| crystal | space group | case | method | result | measured |
|---|---|---|---|---|---|
| orthorhombic ZnAl2GeN4 | Pmn21 | element: Ge | a learned potential, harmonic, on a structure that the potential relaxed and DFT didn't | MLIP ratio of the top to the bottom of the first phonon gap (1 if gapless) 1.06; vibrational zero-point energy calculated with a machine learning force field 89.6 meV atom⁻¹; vibrational entropy at 298 K from a machine-learning potential 104.0 J/(mol K); MLIP-predicted mean germanium phonon frequency 292 cm-1; single-axis rms vibrational amplitude of germanium at 298 K with a machine learning interatomic potential 0.051 Å | - |
| CsRbCoH5 | P21/m | - | PBEsol, harmonic, at constant volume | constant-volume heat capacity at 298 K (PBEsol, harmonic approximation) 110.4 J/(mol K) | - |
| tetragonal YB2C2 | P4/mbm | - | PBEsol, harmonic | ω_upper/ω_lower for the first phonon band gap (PBEsol, 1 if none) 1.12; phonon zero-point energy (ZPE) with the PBEsol functional 110.2 meV atom⁻¹; vibrational contribution to the entropy at T = 298 K from DFT-PBEsol 60.5 J/(mol K) | - |
| tetragonal LaIrGe (lanthanum iridium germanide) | I41md | - | PBEsol, harmonic, at constant volume | constant-volume heat capacity at 298 K (PBEsol, harmonic approximation) 72.0 J/(mol K) | - |
| tetragonal AuTa intermetallic | P4/mmm | - | PBEsol | lowest zone-center optical phonon frequency (negative if imaginary) 108.5 cm-1; average linear thermal expansion coefficient at 300 K 8.630 10⁻⁶/K; linear thermal expansion coefficient perpendicular to the c axis at 300 K 8.931 10⁻⁶/K; CTE ∥ c at 300 K 8.030 10⁻⁶/K; Grüneisen γ(300 K) 2.334; isobaric heat capacity at 300 K 50.54 J/(mol K) | - |
| tetragonal In2AlSb2As | I-4m2 | - | PET-OMAD-S (machine-learned potential) | lowest zone-center optical phonon frequency (negative if imaginary) 49.01 cm-1; average linear thermal expansion coefficient at 300 K 6.779 10⁻⁶/K; Grüneisen γ(300 K) 0.770; isobaric heat capacity at 300 K 142.32 J/(mol K); 298.15 K entropy 233.46 J/(mol K) | - |
| AlB2-type YB2 | - | - | PBEsol | lowest zone-center optical phonon frequency (negative if imaginary) 356.5 cm-1; average linear thermal expansion coefficient at 300 K 5.913 10⁻⁶/K; linear thermal expansion coefficient perpendicular to the c axis at 300 K 5.209 10⁻⁶/K; CTE ∥ c at 300 K 7.320 10⁻⁶/K; Grüneisen γ(300 K) 1.204; isobaric heat capacity at 300 K 54.78 J/(mol K) | linear thermal expansion coefficient = 8.5 10⁻⁶/K (along c, 300 to 900 K), linear thermal expansion coefficient = 9.4 10⁻⁶/K (in the basal plane, 300 to 900 K) |
| Cs2Rb3AgSb2 | R-3m | element: Rb | PBEsol, harmonic | ω_upper/ω_lower for the first phonon band gap (PBEsol, 1 if none) 1.28; phonon zero-point energy (ZPE) with the PBEsol functional 11.8 meV atom⁻¹; vibrational contribution to the entropy at T = 298 K from DFT-PBEsol 465.6 J/(mol K); phonon band centre of the Rb sublattice (DFT-PBEsol) 60 cm-1; PBEsol average force constant of rubidium 21 N/m; PBEsol rms displacement of Rb along one axis at 0 K 0.0664 Å | - |
| Al2Si3O8(OH)2·H2O | P1 | - | r²SCAN+D4, quasi-harmonic to first order, at constant pressure | Cp(300 K) from r2SCAN 282 J/(mol K) | - |
| cubic Li2AgSn intermetallic | F-43m | - | PBEsol | lowest zone-center optical phonon frequency (negative if imaginary) 127.4 cm-1; average linear thermal expansion coefficient at 300 K 21.74 10⁻⁶/K; Grüneisen γ(300 K) 1.587; isobaric heat capacity at 300 K 94.56 J/(mol K); 298.15 K entropy 130.88 J/(mol K) | - |
| rhombohedral Ba2PI | R-3m | - | r²SCAN+rVV10, harmonic | upper limit of the r2SCAN phonon spectrum 248 cm-1; frequency of the leading phonon instability in r²SCAN (negative, 0 if no mode is unstable) 0 cm-1; lowest zone-center optical phonon frequency (dispersion-corrected r2SCAN, negative if imaginary) 61 cm-1; harmonic phonon specific heat Cph at 298 K using the r2SCAN functional 97.2 J/(mol K); Ba phonon band center from r2SCAN 83 cm-1; one-dimensional root-mean-square displacement of barium at 298 K from dispersion-corrected r2SCAN 0.114 Å | - |
| orthorhombic ScThS3 (scandium thorium sulfide) | Cmcm | - | PBEsol, harmonic | ω_upper/ω_lower for the first phonon band gap (PBEsol, 1 if none) 1.05; phonon zero-point energy (ZPE) with the PBEsol functional 38.0 meV atom⁻¹; vibrational contribution to the entropy at T = 298 K from DFT-PBEsol 148.5 J/(mol K); constant-volume heat capacity at 298 K (PBEsol, harmonic approximation) 113.5 J/(mol K) | - |
| ScPtAl | Pnma | - | PET-MAD, by thermodynamic integration | uMLIP-predicted melting point 1811 K; latent heat of fusion (universal MLIP) 84.0 kJ/mol; volume change on melting (universal potential) 5.4 % | - |
| monoclinic NaLi2Co3O6 (sodium lithium cobalt oxide) | C2/m | - | PET-OMAD-S (machine-learned potential) | average linear thermal expansion coefficient at 300 K 8.045 10⁻⁶/K; Grüneisen γ(300 K) 0.995; isobaric heat capacity at 300 K 221.6 J/(mol K); 298.15 K entropy 169.2 J/(mol K) | - |
| tetragonal BaOs2Sb2 (barium osmium antimonide) | I4/mmm | element: Sb | r²SCAN+rVV10, harmonic, at constant volume | harmonic phonon specific heat Cph at 298 K using the r2SCAN functional 119.5 J/(mol K) | - |
| tetragonal DyMg5CuAg3 intermetallic | P4mm | - | PBEsol, quasi-harmonic to first order, at constant pressure, with the electrons' part, if any | constant-pressure heat capacity at 300 K calculated with PBEsol 248 J/(mol K) | - |
| δ′-LiAl3 | - | - | PET-OMAD-S (machine-learned potential) | lowest zone-center optical phonon frequency (negative if imaginary) 216.5 cm-1; average linear thermal expansion coefficient at 300 K 15.29 10⁻⁶/K; Grüneisen γ(300 K) 1.186; isobaric heat capacity at 300 K 90.36 J/(mol K); 298.15 K entropy 97.56 J/(mol K) | - |
| tetragonal LuAu2 intermetallic | I4/mmm | - | a learned potential, harmonic, at constant volume, on a structure that the potential relaxed and DFT didn't | MLIP harmonic CV(298 K) 73.5 J/(mol K) | - |
| monoclinic Li2ZnF4 (lithium zinc fluoride) | C2/m | - | PBEsol, harmonic, at constant volume | constant-volume heat capacity at 298 K (PBEsol, harmonic approximation) 144.9 J/(mol K) | - |
| tetragonal LiTlI2 (lithium thallium iodide) | I4/mcm | element: Tl | PBEsol, harmonic | ω_upper/ω_lower for the first phonon band gap (PBEsol, 1 if none) 2.65; phonon zero-point energy (ZPE) with the PBEsol functional 19.0 meV atom⁻¹; vibrational contribution to the entropy at T = 298 K from DFT-PBEsol 209.2 J/(mol K); constant-volume heat capacity at 298 K (PBEsol, harmonic approximation) 96.4 J/(mol K); phonon band centre of the Tl sublattice (DFT-PBEsol) 35 cm-1; PBEsol rms displacement of Tl along one axis at 298 K 0.215 Å | - |
| rhombohedral Cu2NiMnO6 (copper nickel manganese oxide) | R3 | - | PBEsol, harmonic, at constant volume | constant-volume heat capacity at 298 K (PBEsol, harmonic approximation) 194 J/(mol K) | - |
| tetragonal MgPd6SnB (magnesium palladium tin boride) | P4/nmm | - | a learned potential, quasi-harmonic to first order, at constant pressure, on a structure that the potential relaxed and DFT didn't | molar heat capacity Cp at 300 K using a machine-learning force field 209.7 J/(mol K) | - |
| trigonal CaCd2Sb2 (calcium cadmium antimonide) | P-3m1 | - | PBEsol | lowest zone-center optical phonon frequency (negative if imaginary) 43.58 cm-1; average linear thermal expansion coefficient at 300 K 15.76 10⁻⁶/K; linear thermal expansion coefficient perpendicular to the c axis at 300 K 13.16 10⁻⁶/K; CTE ∥ c at 300 K 20.97 10⁻⁶/K; Grüneisen γ(300 K) 1.464; isobaric heat capacity at 300 K 124.20 J/(mol K) | - |
| hexagonal RbCdP (rubidium cadmium phosphide) | P63/mmc | element: Rb | PBEsol, harmonic | ω_upper/ω_lower for the first phonon band gap (PBEsol, 1 if none) 1.9; phonon zero-point energy (ZPE) with the PBEsol functional 23.8 meV atom⁻¹; vibrational contribution to the entropy at T = 298 K from DFT-PBEsol 129.6 J/(mol K); phonon band centre of the Rb sublattice (DFT-PBEsol) 70 cm-1; PBEsol average force constant of rubidium 26 N/m; PBEsol rms displacement of Rb along one axis at 0 K 0.0552 Å | - |
| rhombohedral YTl intermetallic | R-3m | - | PBEsol | average linear thermal expansion coefficient at 300 K 16.01 10⁻⁶/K; Grüneisen γ(300 K) 1.939; isobaric heat capacity at 300 K 51.30 J/(mol K); 298.15 K entropy 99.14 J/(mol K) | - |
| diamond-cubic Ge | Fd-3m | - | PBEsol | isobaric heat capacity at 300 K 23.21 J/(mol K); 298.15 K entropy 32.49 J/(mol K) | heat capacity = 23.3 J/(mol K) (298.15 K, evaluated compilation), standard entropy = 31.09 J/(mol K) (cubic, 298.15 K) |
| tetragonal Cr3Ir4O14 (chromium iridium oxide) | P42/mnm | - | a learned potential, quasi-harmonic to first order, at constant pressure, on a structure that the potential relaxed and DFT didn't | molar heat capacity Cp at 300 K using a machine-learning force field 368 J/(mol K) | - |
| cubic Mg3PbS4 (magnesium lead sulfide) | Pm-3m | - | PBEsol | average linear thermal expansion coefficient at 300 K 21.11 10⁻⁶/K; Grüneisen γ(300 K) 2.287; isobaric heat capacity at 300 K 195.20 J/(mol K); 298.15 K entropy 260.24 J/(mol K) | - |
| antifluorite Li2Te | - | - | PET-OMAD-S (machine-learned potential) | average linear thermal expansion coefficient at 300 K 19.16 10⁻⁶/K; Grüneisen γ(300 K) 0.884; isobaric heat capacity at 300 K 68.76 J/(mol K); 298.15 K entropy 93.51 J/(mol K) | - |
| monoclinic FeSbS | P21/c | element: Sb | a learned potential, harmonic, on a structure that the potential relaxed and DFT didn't | MLIP ratio of the top to the bottom of the first phonon gap (1 if gapless) 1.13; vibrational zero-point energy calculated with a machine learning force field 46.4 meV atom⁻¹; vibrational entropy at 298 K from a machine-learning potential 73.2 J/(mol K); MLIP-predicted mean antimony phonon frequency 151 cm-1; single-axis rms vibrational amplitude of antimony at 298 K with a machine learning interatomic potential 0.061 Å | - |
| wurtzite BN | - | under 8 GPa | PBEsol | 298.15 K entropy 6.556 J/(mol K) | BN (P63/mmc) at ambient pressure: standard entropy = 15 J/(mol K) (298.15 K, evaluated compilation) |
| tetragonal TaW2 intermetallic | I4/mmm | - | PET-OMAD-S (machine-learned potential) | lowest zone-center optical phonon frequency (negative if imaginary) 153.8 cm-1; average linear thermal expansion coefficient at 300 K 5.295 10⁻⁶/K; Grüneisen γ(300 K) 1.637; isobaric heat capacity at 300 K 72.12 J/(mol K); 298.15 K entropy 103.71 J/(mol K) | - |